DFT results

r²SCAN gives CaCo₂Ge₂ (space group P4/nmm) a distance between the nearest cobalt and germanium atoms of 2.37 Å and a distance between the nearest calcium and germanium atoms of 3.11 Å. PET-OMat-S (machine-learned potential) gives CeGa (space group Cmcm) (+2% biaxial strain in the (001) plane) a strain energy E_s of 5.480 meV/atom and a mean in-plane normal stress in the tension-positive convention of 1.552 GPa. GGA-PBEsol predicts that BeZnTe2 (space group Cm) has a lattice constant a of 7.152 Å, a lattice constant b of 4.134 Å, a c of 7.172 Å, a ρ of 5.472 g/cc, a mean nearest-neighbor separation of 2.482 Å and an average bond length from Te to its 4 closest atoms of 2.534 Å. PET-OMat-S (machine-learned potential) gives a neutral vacancy on the barium sublattice (next to 4 Se and 2 Te) in ordered BaSe₀.₅Te₀.₅ (space group P4/mmm) (32 atoms per supercell, pure elements as reference) a defect formation enthalpy ΔH_f of 5.82 eV. r²SCAN gives BaTiPt (space group P4/nmm) a worst-axis resistivity scaling figure of merit ρ_0 × λ of 23.3 ×10⁻¹⁶ Ω m². In the lab, Pb3O4 (Pbam) shows a volume of 18.17 Å³/atom (140 K, diffraction). r2SCAN+rVV10 gives Pb3O4 (space group P21/c) a V/N of 18.3 Å3/atom. r²SCAN gives YPd₅As (space group P4/mmm) an unscreened Drude plasma frequency ħω_p of 3.21 eV, a smallest principal Drude plasma energy ħω_p of 3.13 eV, a LSPR quality factor −ε′/ε″ (λ = 633 nm) of 0.04, an α_s (opaque sample) of 44 %, a visible light transmittance of a 10 nm film of 20 % and a width of the photon-energy range with hyperbolic dispersion of 0.00 eV. r2SCAN with spin–orbit coupling predicts that holes in ZrS3 (space group Cmcm) (remark: The undoped crystal's own electrons and holes change the coefficient by 10 μV/K or more up to 10¹⁸ per cm³ at 900 K, and the second set's often at heavier doping and lower temperature too. Those values hang on the gap, and on giving electrons and holes the same relaxation time. r2SCAN usually makes a gap too narrow. HSE06 gives these bands a gap of 1.82 eV) has a Seebeck coefficient S at T = 600 K and doping concentration 1e+18 cm⁻³ of 712 μV K⁻¹, a Seebeck coefficient S at T = 600 K and doping concentration 1e+19 cm⁻³ of 514 μV K⁻¹, a Seebeck coefficient S at T = 600 K and doping concentration 1e+20 cm⁻³ of 318 μV K⁻¹ and a Seebeck coefficient S at T = 600 K and doping concentration 1e+21 cm⁻³ of 144 μV K⁻¹. r²SCAN gives Li₂CuRhF₈ (space group Cmmm) a total magnetic moment per atom of 0.17 μ_B/atom. r²SCAN predicts that PdAu₄Sn (space group C2/m) (+0.75% equibiaxial strain in (010)) has a maximum distance from Pd to its first-shell neighbors of 3.048 Å and an out-of-plane strain ε_⊥ for the (010) orientation of -1.141 %. r²SCAN predicts that Y₅Ni₂ (space group C2/c) has an yttrium 4d density of states at the Fermi energy per eV per yttrium atom of 1.14 and a nickel 3d density of states at the Fermi energy per eV per nickel atom of 0.35. r²SCAN gives Ba2RhIrGa6 (space group C2/m) a plasma energy of 1.88 eV, a root mean square (RMS) electron velocity on the Fermi surface of 3.23 ×10⁵ m/s, an interconnect figure of merit ρλ of 47.4 ×10⁻¹⁶ Ω m², a minimum plasma frequency of 1.81 eV, a max. plasma freq. of 1.99 eV and a resistivity × MFP along the best axis of 46.4 ×10⁻¹⁶ Ω m². r2SCAN+rVV10 predicts that Li₃CeCl₇ (space group Cm) has an energy above hull (E_hull) of 58 meV/atom, a cohesive energy per atom of 3.82 eV per atom and a ρ of 2.55 g/cc. GGA-PBEsol predicts that Ti₂VSi₃ (space group Amm2) (-1% equibiaxial strain in (010)) has a density of states within about 0.2 eV of the Fermi energy of 0.667 states/eV per atom, a strain energy E_s of 1.947 meV/atom and a mean in-plane normal stress in the tension-positive convention of -2.274 GPa. rVV10 gives a nanosheet of TaWS₃Se (space group Cm) (1-layer) an energy of cleavage of 0.48 J m⁻². r²SCAN predicts that CaIn₁₂Sn₆ (space group R-3) has a plasma energy of 4.28 eV, a root mean square (RMS) electron velocity on the Fermi surface of 6.47 ×10⁵ m/s, an interconnect figure of merit ρλ of 18.4 ×10⁻¹⁶ Ω m², a minimum plasma frequency of 4.19 eV, a max. plasma freq. of 4.32 eV and a resistivity × MFP along the best axis of 18.1 ×10⁻¹⁶ Ω m².